First-principles data

Calculations on Br8 Ca3 Tl2 [C2/m, no. 12] with r2SCAN+rVV10 yield an EFG tensor eigenvalue Vzz for Tl of -5.40 ×10²¹ V/m² and a Tl-site field-gradient asymmetry parameter of 0.04.
Calculations on Ga [Cmcm, no. 63] with DFT-r2SCAN yield an EFG tensor eigenvalue Vzz for Ga of 3.21 ×10²¹ V/m², a Ga-site field-gradient asymmetry parameter of 0.31, an unsigned quadrupole coupling constant (QCC) of Ga of 13.3 MHz and a maximum gallium nuclear quadrupole resonance (NQR) frequency of 6.74 MHz. In the lab, Ga (Cmce) shows a field gradient asymmetry of 0.171 (for Ga, at 285 K, by nuclear quadrupole resonance) and a quadrupole coupling of 21.648 MHz (for Ga, for ⁶⁹Ga, at 285 K, by nuclear quadrupole resonance).
With DFT-r2SCAN, we obtain for A15 Nb₃Pt [Pm-3n, no. 223] an EFG tensor eigenvalue Vzz for Nb of 7.77 ×10²¹ V/m², a Nb-site field-gradient asymmetry parameter of 0.00, an unsigned quadrupole coupling constant (QCC) of Nb of 60.2 MHz, a maximum niobium nuclear quadrupole resonance (NQR) frequency of 10.0 MHz and an EFG tensor eigenvalue Vzz for Pt of 0.00 ×10²¹ V/m².
With DFT-r2SCAN, we obtain for In5 Te1 [Cmmm, no. 65] an EFG tensor eigenvalue Vzz for Te of 13.6 ×10²¹ V/m² and a Te-site field-gradient asymmetry parameter of 0.15.